[r²SCAN] V2MnGe [Ama2]: Ge quadrupolar coupling magnitude = 12.8 MHz, highest NQR transition frequency for Ge = 2.00 MHz
[PBEsol] Rh5Ni3 [I-4m2]: calculated density = 11.47 g/cm³, average nearest-neighbor distance = 2.587 Å, lattice parameter a = 3.676 Å, lattice constant c = 14.80 Å, Rh-site bond length averaged over the 12 nearest neighbours = 2.607 Å
[PBEsol] AlBInSb3 [Cm]: atomic volume = 26.5 Å³/atom
[r2SCAN+rVV10] a-Si20C72H8 (2.715 g/cm3) (remark: a learned potential made the glass; this method failed its lab check; its conductivities tend to be low): Allen-Feldman thermal conductivity at 100 K = 0.401 W m⁻¹ K⁻¹, Allen-Feldman thermal conductivity at 150 K = 0.668 W m⁻¹ K⁻¹, Allen-Feldman thermal conductivity at 200 K = 0.892 W m⁻¹ K⁻¹, Allen-Feldman thermal conductivity at 250 K = 1.07 W m⁻¹ K⁻¹, Allen-Feldman thermal conductivity at 400 K = 1.40 W m⁻¹ K⁻¹, Allen-Feldman thermal conductivity at 500 K = 1.53 W m⁻¹ K⁻¹
[r2SCAN+U] Cr2F8Mn [I-42m], at 300 K: κph ∥ a = 6.0 W m⁻¹ K⁻¹, lattice thermal conductivity along the b axis = 6.0 W m⁻¹ K⁻¹, κL along c = 2.8 W m⁻¹ K⁻¹
[r2SCAN+rVV10 with HSE06 band edges] GeSb2Te4 (0001) (R-3m)/Al5C3N (0001) (P6_3/mmc): valence band discontinuity ΔEv (positive if higher in GeSb2Te4) = 0.52 eV
[HSE06] Al2MoPt [P4/mmm], -3% biaxial strain in the (001) plane, other dimensions held: minimum optical phonon frequency ω_min at the Γ point (imaginary modes negative) = 111.8 1/cm
[r2SCAN with HSE06 band edges] Ba2O6PtZr [Fm-3m], aluminum incorporated on the zirconium sublattice (remark: further charges may be stable): charge-state transition level (0/−) referenced to the VBM = 0.55 eV, charge-state transition level (0/−) under the CBM = 2.76 eV
[HSE06] Co2Cu3Pt3 [Pm] (remark: doubtful: it includes the strain energy of another functional's geometry): formation energy per atom = -0.18 eV atom⁻¹
[r2SCAN+rVV10] C32H26N2O12 [P-1]: me* (DOS) = 16 m_e, conduction band effective density of states Nc at 300 K = 1.6e+21 cm⁻³, E_CB2 − E_CB1 = 1.18 eV, hole effective mass = 41 m_e, hole DOS effective mass = 11 m_e, effective density of states in the valence band at 300 K = 9.4e+20 cm⁻³
[r²SCAN] BeSe2Zn [Cm]: ΔE vs. Cm order = 22.39 meV atom⁻¹
[r2SCAN0] InK2S4Sc [P-3m1]: atomic volume = 23.3 Å³/atom
[r2SCAN + SOC] Cl6Fr2GaIn [Fm-3m]: spin splitting ΔEVB = 0.00 meV, linear spin-splitting coefficient for holes = 0.00 eV Å, conduction-band spin splitting = 0.00 meV, conduction band spin splitting parameter αc = 0.00 eV Å
[r²SCAN] AlCa3P3 [Pnma], (101) slab, top layer Ca (out of CaP), then P (out of CaP) and Ca: occupied surface-state energy referenced to the valence band top = 0.27 eV, directionally averaged tensile surface stress = -0.2 N/m
[r²SCAN] AgAu6Zn2 [P-62m]: Ag 4d PDOS at EF (states/eV/Ag atom) = 0.048, Au 5d PDOS at EF (states/eV/Au atom) = 0.065, Zn 3d PDOS at EF (states/eV/Zn atom) = 0.004
[LDA] AlAs2In2Sb [P-3m1]: density of electronic states g(E) within roughly 0.2 eV on either side of the Fermi level = 0.471 states/eV per atom
[HSE06] amorphous 79.3SiO2-11.7Al2O3-8.9MgO (mol%) (remark: a learned potential made the glass): calculated band gap Eg including band-tail states = 5.862 eV
[r²SCAN] NiZnZr [P-62m]: L* = 81, a* value = -1, colour coordinate b* = 1, chroma C* = 1
[r2SCAN+rVV10] CsHfLiSe3 [P2_1/m]: formation energy per atom = -1.57 eV atom⁻¹
[GW (G₀W₀@HSE06)] As4Cu2Sr3Zn2 [P-3m1]: VBM quasiparticle weight Z = 0.77, renormalisation factor Z at the conduction-band minimum = 0.80
[r2SCAN+U] CaF5Fe [P2_1/c]: calculated density = 3.19 g/cm³, formation energy with respect to competing phases = 15 meV atom⁻¹; vs expt.: density = 3.22 g/cm³
[r2SCAN+rVV10] Ti8C5 (01-12) (R-3m)/NaBr (100) (Fm-3m) (remark: this method failed a lab check: work of separation): interfacial work of separation = 0.508 J/m2
[r²SCAN] HSbSrZn [P4/nmm]: total DOS at the Fermi energy calculated with SOC = 0.014 per eV per atom
[r²SCAN] AlRuY [Pnma], 99Ru Mössbauer parameters: Ru Mössbauer isomer shift with respect to ruthenium metal = 0.02 mm/s, Mössbauer quadrupole coupling of ruthenium = -0.42 mm/s, Ru-site Vzz = -5.40 ×10²¹ V/m², ηQ(Ru) = 0.38
[HSE06] GdMg3 [Fm-3m], (110) slab, 5.1 Å film (remark: not the ground state): magnetic moment = 1.91 μ_B/atom
[r²SCAN] Hf4Mn3Rh [P2/m]: number of electrons in occupied 5d states per Hf atom = 3.1, mean energy of the filled hafnium 5d states measured from the Fermi level = -2.25 eV, number of electrons in occupied 3d states per Mn atom = 5.7, mean energy of the filled manganese 3d states measured from the Fermi level = -2.44 eV, number of electrons in occupied 4d states per Rh atom = 8.3, mean energy of the filled rhodium 4d states measured from the Fermi level = -3.46 eV
[r2SCAN+rVV10] MoNi2Ru3 [Amm2]: density of electronic states g(E) within roughly 0.2 eV on either side of the Fermi level = 0.991 states/eV per atom
[r2SCAN+rVV10 shifted to the HSE06 gap] I6In2KPu [R3]: calculated optical absorption onset relative to Eg = 0.22 eV, photon energy at which the direct absorption coefficient reaches 10 μm⁻¹ = 4.17 eV, absorption coefficient at 589 nm from direct transitions = 0.31 per μm, photovoltaic efficiency limit of a 0.5 μm film from direct optical transitions = 14.1 %
[r2SCAN with HSE06 band edges] Al3CuP2Se2 [P-4m2], interstitial hydrogen atom, in the growth that favours it most: defect formation energy ΔHD,q (q = +1, EF = EV) = 1.07 eV, defect formation energy ΔHD,q (q = -1, EF = EV) = 2.65 eV
[r2SCAN+rVV10] Ga3SSe2 [P3m1], phosphorus incorporated on the sulfur sublattice (site 2 of 2), 1 in 6: ΔE_sub = 1.81 eV
[r²SCAN] KAgPb2 [Cmcm]: shortest Ag–Pb bond length = 2.98 Å, shortest K–Ag bond length = 3.39 Å
[r2SCAN+rVV10] KHgSbS3 [C2/c]: atomic volume = 26.4 Å³/atom; vs expt.: volume = 26.51 Å³/atom (diffraction)